crystal  symmetry  system  method  remark  result  measured
Na2MnSnSe4  P-4  point defect v_Na^{0} (site 1 of 2), 32-atom cell, μi = μi(pure element)  DFT-r2SCAN  -  defect formation energy 2.8 eV  -
LaHfNbO5  P2_1  -  r2SCAN+rVV10  -  V/N 13 Å³/atom  -
Cu2AgAu2  P4/mbm  -  DFT-r2SCAN  -  Cu 3d contribution to N(EF) in states per eV per Cu atom 0.10; Ag 4d contribution to N(EF) in states per eV per Ag atom 0.038; Au 5d contribution to N(EF) in states per eV per Au atom 0.093  -
BiOI on In2Se3-oct  -  -  r2SCAN+rVV10  -  interface binding energy 11.65 meV/Å^2; interface spacing 3.638 Å; interface dipole energy -0.081 eV  -
Ba4In2Te2S5  P4/mbm  neutral S vacancy  DFT-r2SCAN  -  vacancy-induced change in total magnetic moment 0.00 μ_B  -
AgSe2  C2/m  -  r2SCAN+rVV10  -  electric field gradient Vzz at Ag 12.1 ×10²¹ V/m²; EFG asymmetry (Ag) 0.11  -
HfTi2Ni3PdAs4  Pm  -  DFT-r2SCAN  -  NN Ni–As separation 2.31 Å; NN Pd–As separation 2.46 Å; NN Hf–As separation 2.58 Å; NN Ti–As separation 2.60 Å  -
NaLiFeCl5  C2/c  -  r2SCAN+U+rVV10 shifted to the HSE06 gap  -  n∞ 1.78; optical permittivity ε_opt 3.18; 589 nm refractive index 1.87; static electronic birefringence 0.040; 589 nm birefringence 0.070; constringence 8.8  -
Mg2Al2Se5  P-3m1  point defect Mn_Mg  r2SCAN+rVV10 with HSE06 band edges  -  unpaired electron count at charge +2 3; unpaired electron count at charge +1 4; unpaired electron count at charge 0 5  -
Cs2NaTiOF5  I4mm  -  DFT-r2SCAN  -  energy above the ground-state hull 0.0 meV per atom; cohesive energy (E_coh) 4.72 eV atom⁻¹; ρ 4.43 g/cm³  -
Zr4IrZn  I422  -  DFT-r2SCAN  -  Im ε_inter at ħω = 3 eV 14; Im ε_inter at ħω = 5 eV 9.3  -
Ti2Rh3Ir3  Pm  -  DFT-r2SCAN  -  σ_abs/V for a small spherical nanoparticle in water at λ = 400–700 nm 5.9 μm²/μm³; σ_abs/V for a small spherical nanoparticle in water at λ = 700–1350 nm 3.3 μm²/μm³  -
Y2TiInN  P4/mmm  on the lattice of Y2HfInN  r2SCAN+rVV10  -  net spin moment 0.3 μB per atom  -
Ti2NiB3 (131) surface  Cmcm  spin-unpolarized  DFT-r2SCAN  -  γ_surf 2.9 J m⁻²  -
Pt5AgSi  P4/mmm  (101) surface, ending in half a plane of Pt over Pt and Pt  DFT-r2SCAN  -  out-of-plane displacement of outer platinum atoms (positive away from the slab centre) -0.24 Å  -
TiCo6Ga5  Cmmm  -  DFT-r2SCAN  -  density of states at the Fermi energy 0.28 per eV per atom  -
HgZn2Te3  Cc  point defect v_Zn, 4a site at (0.0, 0.25, 0.5)  r2SCAN+rVV10 with HSE06 band edges  -  acceptor level (0/1−) above Ev 0.03 eV; acceptor level (0/1−) below Ec 1.41 eV; double acceptor level (1−/2−) above Ev 0.11 eV; double acceptor level (1−/2−) below Ec 1.33 eV  -
LaRh6GeSi3  P-6m2  -  DFT-r2SCAN  -  bulk elastic modulus 204 GPa  -
MgCdSe2  P-4m2  -  PBEsol, with HSE06's band energies  -  relative contribution of acoustic phonons to the resistivity for conduction electrons, to the nearest 5 per cent 0.00 %; electron momentum scattering time 38 fs; mobility of electrons along the most favourable axis, calculated with full matrix elements 380 cm2/V·s; absolute value of the Seebeck coefficient S at n = 10¹⁸ cm⁻³ (n-type, same model) 240 uV/K; HSE06 electron DOS effective mass 0.17 m_e; basal-plane electron mobility (tetragonal, trigonal or hexagonal crystal) 380 cm2/V·s  -
zinc-blende GeSi  F-43m  interstitial P  r2SCAN with HSE06 band edges  -  peak photon energy emitted if hole capture by the -1 charge state is radiative 0.45 eV  -
Sc2HfTiN4  P2/m  -  DFT-r2SCAN  -  real relative permittivity (n² − k²) at 633 nm -2.8; optical dielectric constant (imaginary part, 633 nm) 2.3  -
amorphous Ta71Y29 oxide  -  -  r2SCAN+rVV10  a learned potential made the glass  mass density 7.14 g/cm³  -
Sr2Cr2OSe2F2  I4/mmm  pressure: 12 GPa  PET-OMat-S (machine-learned potential)  -  V/N 16 Å³/atom  -
SrCa5Ge2O2  I4/mmm  -  r2SCANh  -  calculated energy gap 0.5 eV  -
KSe3  C2  n-type carriers  HSE06+SOC  -  S at carrier concentration 1e+18 cm⁻³ and T = 600 K -615 uV/K; S at carrier concentration 1e+19 cm⁻³ and T = 600 K -419 uV/K; S at carrier concentration 1e+20 cm⁻³ and T = 600 K -238 uV/K; S at carrier concentration 1e+21 cm⁻³ and T = 600 K -88 uV/K  -
K3SbS4  Cmc2_1  -  DFT-r2SCAN  -  powder SHG coefficient 8.93 pm/V; maximum SHG coefficient d for parallel pump and harmonic polarizations 14.0 pm/V; Miller's delta 0.450 pm/V  -
Cu3TaSe4  P-43m  -  evGW@r2SCAN  -  calculated energy gap 0.8 eV  band gap = 2.36 eV (powder, optical measurement)
Rb2GeO2S  P-1  -  DFT-r2SCAN  -  conduction-band effective mass 0.43 m_e  -
Pt3ZrO  Pm-3m  -  DFT-r2SCAN  -  heat of formation -0.2 eV atom⁻¹  -
C12H8MnN10  P-1  -  r2SCAN+rVV10  -  mean Mn spin magnetic moment including the spin polarization it induces 5 μ_B  -
CaMnRuO6  P312  at 600 K  r2SCAN+U  metallic, and in good metals electrons carry most of the heat; the lattice part leaves out scattering by electrons, so may be too high  κ_lat (a axis) 3.3 W/(m·K); lattice thermal conductivity along the b axis 3.3 W/(m·K); lattice thermal conductivity along [001] 1.7 W/(m·K)  -
HfZr3C2As2  P3m1  -  DFT-PBEsol  -  heat of formation -1.1 eV atom⁻¹  -